DFT results

compound, symmetry, system, theory, remark, volume [Å³/atom], experimental value
KPuSnTe3, "P21/m, no. 11", -, r²SCAN+rVV10, -, 37.5, -
CaGe2O7Zr, "C2, no. 5", -, r2SCAN, -, 13.4, -
C17H12N6O3S2, "C2/c, no. 15", -, r²SCAN+rVV10, -, 10.7, -
Co2PdPt, "P4/mmm, no. 123", -, PBEsol, -, 12.8, -
SiTiV, "P4/nmm, no. 129", under uniaxial strain of +2% in the [100] direction, MACE-MPA-0 (machine-learned potential), -, 14.3, -
SrMg2H6, P4/mmm, -, r2SCAN, -, 12.7, -
CsPaTe2, "R-3m, no. 166", -, r²SCAN+rVV10, -, 39.1, -
Ba2Ir, C2/m, -, r²SCAN+rVV10, -, 39.8, -
K2PaTe4Ti, "P2/m, no. 10", -, r²SCAN+rVV10, -, 32.9, -
F6NO2Sb, "Cmmm, no. 65", -, r²SCAN+D3(BJ), doubtful: two programs disagree under rev-vdW-DF2, 12.9, -
BeCl4Cs2, "Pnma, no. 62", -, r²SCAN0, -, 31.0, -
Ba2O7Sn2Sr, "I4/mmm, no. 139", at 15 GPa, SevenNet-l3i5 (machine-learned potential), -, 14.2, -
NbTa, "Cmmm, no. 65", -, r2SCAN, -, 18.0, -
NiO9Sb2Sr3, "P-3m1, no. 164", -, MACE-MPA-0 (machine-learned potential), -, 13.2, -
C13H19NO2, "Cc, no. 9", -, r²SCAN+rVV10, -, 8.0, -
Co2GaIr2Ti2Zn, "P-4m2, no. 115", -, rVV10, -, 13.9, -
AsBa2Sb, "Cmcm, no. 63", -, r²SCAN+rVV10, -, 36.2, -
InSe, "C2/m, no. 12", +0.75% equibiaxial strain in (100), PET-MAD-S 1.6+D3(BJ) (machine-learned potential), doubtful: it relaxed to a cell whose proportions differ from the given one's by over 8%, 27.2, -
NbP2Zr, "P-6m2, no. 187", at 5 GPa, LDA, -, 16.0, -
Te2V, "P-3m1, no. 164", -, r²SCAN+rVV10, -, 25.8, Te2V (C2/m): volume = 24.47 Å³/atom (diffraction)
Mo, Im-3m, -, PET-MAD-S 1.6 (machine-learned potential), -, 15.8, volume = 15.58 Å³/atom (diffraction)
Cs4NpO5, "I4, no. 79", -, r²SCAN+rVV10, -, 23.1, -
InYZn, "C2/m, no. 12", -, r2SCAN, -, 22.6, -
Sr3Ir8B6, Fmmm, -, r2SCAN, -, 14.2, -
C24H30O18P6Tb2, "P-1, no. 2", -, r²SCAN+rVV10, -, 10.2, -
ZrPt2, Pnma, -, r2SCAN, -, 17.1, -
CaAg2GeSi, I4mm, -, r2SCAN, -, 19.7, -
AuCd2InS4, I-42m, -, HSE06, -, 24.9, -
AlBiCdMgTe2, "Imm2, no. 44", -, r²SCAN+rVV10, -, 33.3, -
Bi5Fe2O12, "P1, no. 1", -, r²SCANh, -, 13.7, -
MgTe, Fm-3m, -, HSE06, -, 26.0, MgTe (P63mc): volume = 33.00 Å³/atom (diffraction)
NiAs-type SnCu, P63/mmc, -1.2% biaxial strain in the (10-10) plane, PBEsol, -, 18.1, unstrained SnCu (P63/mmc): volume = 19.33 Å³/atom (diffraction)